Simulation summary

NbS2F2 (P-1, triclinic) by HSE06 => computed bandgap 2.6 eV
Na3Ca2TaSe6 (C2/m, monoclinic) by HSE06 => computed bandgap 1.7 eV
K3Na2TlF6 (C2/m, monoclinic) by HSE06 => computed bandgap 4.9 eV
KCuZrSe3 (Cmcm, orthorhombic) by HSE06 => computed bandgap 1.0 eV; vs experiment: band gap = 0.9 eV (powder, diffuse reflectance)
ScMo5 (C2/m), at 3 GPa by WC => computed bandgap 0.0 eV
ordered NaInSe1.5S0.5 (C2, monoclinic) by HSE06 => computed bandgap 2.5 eV; vs experiment: NaInSe1.5S0.5 (alloy, R-3m): band gap = 2.48 eV (optical reflectance)
Ga5Sb3N7As (P3m1, trigonal), fixed Ga5Al3N7As cell by r2SCAN+rVV10 => computed bandgap 0.0 eV
La3CuGeSe7 (P63, hexagonal) by HISS+SOC => computed bandgap 2.5 eV; vs experiment: band gap = 2.0 eV (hexagonal, approximate value)
Bi3Te2Cl10 (P-1, triclinic) by HSE06 => computed bandgap 1.7 eV
Hf0.9Zr0.1O2 (Pbca, orthorhombic), substitutionally disordered alloy by HSE06 => computed bandgap 5.8 eV
BaTiN2 (P4/nmm) by HSE06 => computed bandgap 1.7 eV
monoclinic Cu2SiS3 (Cc, monoclinic) by HSE06 => computed bandgap 1.8 eV; vs experiment: band gap = 2.56 eV (powder)
Pb5Si3Ge2 (Cm) by r2SCAN+rVV10 => computed bandgap 0.0 eV
ordered In0.25Al0.75N (Pm, monoclinic), fixed GaAl3N4 cell by HSE06 => computed bandgap 3.9 eV
HfSiO4 (I41/amd) by HSE06 => computed bandgap 7.2 eV; vs experiment: HfSiO4 (amorphous): band gap = 6.0 eV
Rb3Pm(BO3)2 (P-3m1) by HSE06 (remark: 4f levels left out) => computed bandgap 4.4 eV